- K2Sn2Hg3S8 (Aea2, 60 atoms per cell, 293 K, diffraction): unit cell volume (lab-measured) 1632 Å³, or 27.20 Å³ per atom
- Lu5Rh4Ge10 (Sc5Co4Si10 type, P4/mbm, 38 atoms per cell): unit cell volume (lab-measured) 694.8 Å³, or 18.29 Å³ per atom
- FeBe5 (UNi5 type, F-43m, Z = 4): unit cell volume (lab-measured) 203.7 Å³, or 8.49 Å³ per atom
- Al4SiC4 (hexagonal, P63mc, Z = 2, XRD): unit cell volume (lab-measured) 202 Å³, or 11.22 Å³ per atom
- RbLiB4O7 (P212121, 104 atoms per cell, 293 K, diffraction): unit cell volume (lab-measured) 1248 Å³, or 12.00 Å³ per atom
- FePTa4 (Nb4CoSi type, P4/mcc, 12 atoms per cell, X-ray diffraction): unit cell volume (lab-measured) 186.3 Å³, or 15.53 Å³ per atom
- BaLaCuBO5 (P4bm, Z = 2, diffraction): unit cell volume (lab-measured) 233.2 Å³, or 12.96 Å³ per atom
- TiO (C2/m, Z = 10, diffraction): unit cell volume (lab-measured) 216 Å³, or 10.80 Å³ per atom
- TlHoSe2 (α-NaFeO2 type, R-3m, hexagonal axes, Z = 3): unit cell volume (lab-measured) 348.8 Å³, or 29.06 Å³ per atom
- BaAl4 (body-centred tetragonal, I4/mmm, Z = 2): unit cell volume (lab-measured) 230 Å³, or 23.00 Å³ per atom
- NaF (rock salt, Fm-3m, 8 atoms per cell): unit cell volume (lab-measured) 99.9 Å³, or 12.49 Å³ per atom
- CuSiO3(H2O) (dioptase, R-3, hexagonal axes, Z = 18, single crystal, X-ray diffraction): unit cell volume (lab-measured) 1429 Å³, or 9.92 Å³ per atom
- HoN (NaCl type, Fm-3m, Z = 4): unit cell volume (lab-measured) 115.8 Å³, or 14.47 Å³ per atom
- ZnRh2O4 (spinel, Fd-3m, 56 atoms per cell): unit cell volume (lab-measured) 622.8 Å³, or 11.12 Å³ per atom
- La2NiO4 (K2NiF4 type, I4/mmm, Z = 2): unit cell volume (lab-measured) 190.5 Å³, or 13.61 Å³ per atom
- LaCoO3 (rhombohedral perovskite, R-3c, hexagonal axes, Z = 6, powder, from acetate gel, fired at 600 C, XRD): unit cell volume (lab-measured) 339.2 Å³, or 11.31 Å³ per atom
- Na2SrAl4Si4O16 (Iba2, Z = 4, diffraction): unit cell volume (lab-measured) 1387 Å³, or 12.84 Å³ per atom
- Al2S3 (P61, Z = 6): unit cell volume (lab-measured) 626.5 Å³, or 20.88 Å³ per atom
- C6H4O2N2S3 (P21/c, Z = 4, 100 K, diffraction): unit cell volume (lab-measured) 874.9 Å³, or 12.87 Å³ per atom
- Li6Be3B4O12 (P-1, 50 atoms per cell, 293 K, diffraction): unit cell volume (lab-measured) 431.2 Å³, or 8.62 Å³ per atom
- DyNiB4 (I4/mmm, 48 atoms per cell, 298 K): unit cell volume (lab-measured) 484 Å³, or 10.08 Å³ per atom
- C12H6N2S3 (P-1, 46 atoms per cell, 150 K, diffraction): unit cell volume (lab-measured) 573 Å³, or 12.46 Å³ per atom
- Sr(AlSi)2 (P-3m1, Z = 1, single crystal, 90 K, single-crystal diffraction): unit cell volume (lab-measured) 112.3 Å³, or 22.46 Å³ per atom
- MnZn3 (Pm-3m, 4 atoms per cell, diffraction): unit cell volume (lab-measured) 57.51 Å³, or 14.38 Å³ per atom